Within r2SCAN, HfTi<sub>2</sub>O<sub>6</sub> in Fddd is found to have an average volume per atom of 12.3 A^3/atom.
Within PET-OMAD-S (machine-learned potential), SrMgSn<sub>2</sub>Se<sub>4</sub> in Cmmm ((100) biaxial strain, ε = +1.5%) is found to have an average volume per atom of 26.0 A^3/atom.
Within mBEEF, SnPtO<sub>4</sub> in Cmmm ((100) biaxial strain, ε = +0.75%) is found to have an average volume per atom of 11.7 A^3/atom.
LiReCl6 in C2/m was studied in LDA, where its average volume per atom equals 20.5 A^3/atom.
Within PET-OMat-S (machine-learned potential), CaNiSnGe2 in I4mm is found to have an average volume per atom of 20.5 A^3/atom.
Within SCAN, antifluorite K<sub>2</sub>Se in Fm-3m is found to have an average volume per atom of 37.3 A^3/atom. Measurements on it find a volume of 37.69 Å³/atom (diffraction).
MgIrAgIn in F-43m was studied in r2SCAN, where its average volume per atom equals 17.0 A^3/atom.
Lu2In2Se5S in Cm was studied in HSE06+D3(BJ), where its average volume per atom equals 26.3 A^3/atom.